Computed values

Task: estimate the DFT-PBEsol result for monoclinic Cs3RbAg2Bi2 (#6).
Answer: shear modulus (VRH average) 5.54 GPa, E_VRH 14.71 GPa and Hill-averaged Poisson ratio 0.327

Q: What does DFT-PBEsol give for cubic K2NbSbO6 (#225)?
A: The formation energy per atom is -2.17 eV per atom.

Q: What does DFT (r2SCAN) give for Ca5SeS4 (C2/m) (at 300 K)?
A: The phonon thermal conductivity is 9.9 W m-1 K-1, the lattice thermal conductivity κl in the absence of isotopic disorder is 10 W m-1 K-1, the lattice thermal conductivity κL for 100 nm grains is 6.3 W m-1 K-1, the thermal diffusivity of the lattice is 6.1 mm²/s, the constant-volume heat capacity is 1.62 MJ/(m³ K) and the heat-capacity-weighted anharmonic phonon linewidth as a percentage of frequency is 0.72.

Task: estimate the r2SCAN+rVV10 result for MnTiSe4 (P2/m).
Answer: interlayer slip barrier per unit area 1.95 meV/Å² and interlayer sliding barrier (at the harder gap if there are two) 1.95 meV/Å²

In experiments on Gd3Ga5O12 (Ia-3d), the refractive index is 1.97 (at 589 nm, gemmological index).
Task: estimate the r2SCAN and HSE06 result for gadolinium gallium garnet (Gd3Ga5O12).
Answer: high-frequency relative permittivity 3.75, phonon contribution to the static permittivity 9.07, refractive index 1.94, optical birefringence 0.000, R (below Eg) 0.102 and electronic polarisability 27.0 Å³ per formula unit

Task: estimate the r2SCAN with HSE06 band edges result for the NbNi3/Si (001) interface (remark: this method failed its lab check).
Answer: n-type barrier height 0.50 eV and p-type barrier height 0.61 eV

Q: What does DFT (r2SCAN) give for tetragonal Pd2Pt2SeS3 (#115)?
A: The Pd 4d projected DOS at the Fermi level (states/eV per Pd atom) is 0.064, the Pt 5d projected DOS at the Fermi level (states/eV per Pt atom) is 0.11, the Se 4p projected DOS at the Fermi level (states/eV per Se atom) is 0.034 and the S 3p projected DOS at the Fermi level (states/eV per S atom) is 0.026.

Q: What does DFT (r2SCAN) give for Sr2CaGa (P4/mmm)?
A: The mean Bader basin volume V_Bader of Sr is 25.9 Å³, the mean Bader basin volume V_Bader of Ca is 55.1 Å³ and the mean Bader basin volume V_Bader of Ga is 48.4 Å³.

Task: estimate the r2SCAN+D3(BJ) result for cubic V6PtZn (#200).
Answer: formation energy per atom -0.27 eV per atom

Task: estimate the DFT (r2SCAN) result for tetragonal ordered Hf0.5Ti0.5N (#123).
Answer: nearest-neighbour Hf–N distance 2.20 angstrom and nearest-neighbour Ti–N distance 2.20 angstrom

Task: estimate the hybrid DFT (HSE06) result for SrFe3(PO4)3 (Imma).
Answer: calculated min. direct gap 1.41 eV

Task: estimate the r2SCAN with HSE06 band edges result for Al on Si's site in Ca7NbSi4O17F (Pc) (site 2a at 0.03 0.43 0.45).
Answer: PL FWHM (300 K, electron capture, initial charge 0) 0.73 eV

Task: estimate the DFT (r2SCAN) result for trigonal CsTiO6Cl (#149) (ε_biax = +2.4% in the (0001) plane).
Answer: lowest Γ-point phonon frequency excluding acoustic modes (imaginary reported as negative) 60.28 cm-1, direction-averaged optical dielectric constant 3.677 and orientationally averaged refractive index in the long-wavelength limit 1.917

Experimentally, CuGaSe2 (I-42d) has a = 5.607, c = 10.99 Å and a density of 5.56 g/cm³ (chalcopyrite).
Task: estimate the hybrid DFT (HSE06) result for chalcopyrite copper gallium diselenide.
Answer: unit-cell edge length a 5.647 angstrom, lattice parameter c 11.11 angstrom, crystal density 5.459 g/cm^3, average nearest-neighbor distance 2.430 angstrom and average distance between Cu and its 4 nearest neighbours 2.437 angstrom

Q: What does r2SCAN+rVV10 with HSE06 band edges give for a cubic Mg2Ge (111)/orthorhombic Ag3PSe4 (010) junction?
A: The valence-band offset (Mg2Ge minus Ag3PSe4) is 0.84 eV and the conduction-band offset (Mg2Ge minus Ag3PSe4) is -0.06 eV.

Q: What does DFT (r2SCAN) give for ZnMnN (Cm)?
A: The maximum integrated spin magnetization within an atomic sphere is 2.48 μ_B.

Q: What does r2SCAN with spin–orbit coupling give for CB electrons in trigonal BaTiTeO6 (#149)?
A: The thermopower at 900 K for a doping level of 1e+18 cm⁻³ is -665 μV K⁻¹, the thermopower at 900 K for a doping level of 1e+19 cm⁻³ is -467 μV K⁻¹, the thermopower at 900 K for a doping level of 1e+20 cm⁻³ is -272 μV K⁻¹ and the thermopower at 900 K for a doping level of 1e+21 cm⁻³ is -98 μV K⁻¹.

Q: What does DFT (r2SCAN) give for monoclinic Cu2MgIn2S5 (#8)?
A: The calculated bandgap is 0.42 eV.

Q: What does HSE06 with spin–orbit coupling give for valence-band holes in rhombohedral CaBi2SnO6 (#146) (remark: The holes are so heavy that they may hop rather than move in bands, which the calculation assumes)?
A: The thermopower at 900 K for a doping level of 1e+18 cm⁻³ is 864 μV K⁻¹, the thermopower at 900 K for a doping level of 1e+19 cm⁻³ is 666 μV K⁻¹, the thermopower at 900 K for a doping level of 1e+20 cm⁻³ is 467 μV K⁻¹ and the thermopower at 900 K for a doping level of 1e+21 cm⁻³ is 269 μV K⁻¹.

Task: estimate the DFT (r2SCAN) result for tetragonal MgPtTeO6 (#102) (temperature: 600 K).
Answer: phonon frequency below which 50% of the heat is carried 81 cm-1 and phonon frequency below which 90% of the heat is carried 164 cm-1

Task: estimate the DFT (r2SCAN) result for rhombohedral Mn2Co4GaGe (#166).
Answer: EFG asymmetry parameter η at the Ge site 0.00, abs(CQ) for Ge 1.41 MHz and position of the highest-frequency peak in the germanium NQR spectrum 0.234 MHz

Task: estimate the PET-OMAD-S (machine-learned potential) result for cubic In4Sn4Bi3Sb (#215) (remark: doubtful: the cell and its end members may not have kept one structure).
Answer: energy relative to the composition-weighted average of InSnBi and InSnSb in their F-43m forms -2.632 meV atom⁻¹

Task: estimate the r2SCAN+U result for tetragonal Sr2FeTiO6 (#123).
Answer: Fe atomic magnetic moment μ(Fe) 3.48 μ_B

Q: What does DFT (r2SCAN) give for tetragonal WFe2Pt (#123)?
A: The plasma frequency ωp is 4.02 eV, the rms electron group velocity at EF is 3.61 ×10⁵ m/s, the bulk resistivity × electron mean free path is 11.7 ×10⁻¹⁶ Ω m², the lowest plasma frequency ωp is 4.00 eV, the ħω_p (max) is 4.04 eV and the resistivity–mean free path product along the best axis is 11.6 ×10⁻¹⁶ Ω m².

Q: What does hybrid DFT (HSE06) give for orthorhombic Ba4OSe2S (#74)?
A: The calculated bandgap is 2.59 eV.

Q: What does hybrid DFT (HSE06) give for a Ni interstitial in amorphous In0.4O0.6 (remark: this method missed its lab check; a learned potential made the glass)?
A: The standard deviation over sites of the vertical charge transition level above the VBM, charge +3 to +2 is 0.30 eV.

Task: estimate the DFT (r2SCAN) result for langasite-type Ba3Ga2Ge4O14 (remark: signs depend on the cell's orientation).
Answer: d11 coefficient -4.1 pC/N and d14 coefficient -1.9 pC/N

Q: What does DFT (r2SCAN) give for monoclinic La2ScAlS6 (#14) (temperature: 600 K)?
A: The phonon thermal conductivity is 1.4 W m-1 K-1, the lattice thermal conductivity κl in the absence of isotopic disorder is 1.4 W m-1 K-1, the lattice thermal conductivity κL for 100 nm grains is 1.2 W m-1 K-1, the thermal diffusivity of the lattice is 0.74 mm²/s, the constant-volume heat capacity is 1.86 MJ/(m³ K) and the heat-capacity-weighted anharmonic phonon linewidth as a percentage of frequency is 5.8.

Task: estimate the DFT (r2SCAN) result for La2Rh4CuGa3 (P-4m2).
Answer: mean Bader basin volume V_Bader of La 21.1 Å³, mean Bader basin volume V_Bader of Rh 21.1 Å³, mean Bader basin volume V_Bader of Cu 14.5 Å³ and mean Bader basin volume V_Bader of Ga 14.8 Å³

Q: What does DFT (r2SCAN) give for an AlLu electrode on a-HfO2 (remark: a learned potential made the glass)?
A: The work function Φ of the detached electrode is 3.15 eV and the unrelaxed W_sep is 3.09 J/m2.

Task: estimate the DFT (r2SCAN) result for CoInTiSe3 (P21/m).
Answer: calculated min. direct gap 0.57 eV

Q: What does DFT (r2SCAN) give for orthorhombic La2Pd5Cu5 (#47)?
A: The density of states at the Fermi energy is 0.37 per eV per atom.